{"formula": "Se", "sg": "C2221", "case": "-0.5% uniaxial strain along [100]", "measured": "unstrained Se (P3221): smallest direct gap = 1.95 eV (at an unstated temperature)", "xc": "GW (G0W0@PBE)", "computed Eg (direct) [eV]": 1.893}
{"formula": "trigonal MnInMoF6", "sg": "P-31c, trigonal", "case": "at 300 K", "xc": "r2SCAN+U", "lattice thermal conductivity [W m-1 K-1]": 0.83, "lattice contribution to thermal conductivity in the isotopically pure limit [W m-1 K-1]": 0.83, "lattice thermal conductivity of a polycrystal with 100 nm grains [W m-1 K-1]": 0.80, "phonon thermal diffusivity [mm²/s]": 0.40, "isochoric volumetric heat capacity [MJ/(m³ K)]": 2.06, "mode-heat-capacity-weighted average anharmonic linewidth as a percentage of frequency": 7.3}
{"formula": "monoclinic CoFeF4", "sg": "P21/c, monoclinic", "case": "at 300 K", "xc": "r2SCAN+U", "a-axis κph within one 100 nm crystallite [W m-1 K-1]": 6.7, "lattice thermal conductivity along the b axis within a single 100 nm grain [W m-1 K-1]": 5.7, "c-axis κph within one 100 nm crystallite [W m-1 K-1]": 6.8}
{"formula": "orthorhombic Ca8In2Al", "sg": "Immm, orthorhombic", "xc": "DFT (r2SCAN)", "calcium 3d density of states at the Fermi energy per eV per calcium atom": 0.32, "indium 5s density of states at the Fermi energy per eV per indium atom": 0.004, "indium 5p density of states at the Fermi energy per eV per indium atom": 0.17, "aluminum 3p density of states at the Fermi energy per eV per aluminum atom": 0.17}
{"formula": "Ce6PuCoTl2", "sg": "Fm-3m", "xc": "DFT (r2SCAN)", "electron occupation of the 6p subshell per thallium atom": 2.0, "occupied Tl 6p band center relative to the Fermi level [eV]": -0.89}
{"formula": "Na3AlAs2", "sg": "Ibam", "case": "at 300 K", "xc": "DFT (r2SCAN)", "median heat-carrier MFP [nm]": 5.4, "median velocity of the phonons responsible for heat conduction [km s⁻¹]": 2.0, "thermal-conductivity-weighted median phonon lifetime [ps]": 3.1}
{"formula": "monoclinic Lu2TiO5", "sg": "C2/c, monoclinic", "xc": "hybrid DFT (HSE06)", "computed band gap Eg [eV]": 4.67}
{"formula": "tetragonal RbSrF3", "sg": "P4/mbm, tetragonal", "xc": "DFT (r2SCAN)", "hole effective mass in the ab plane [mₑ]": 7.2}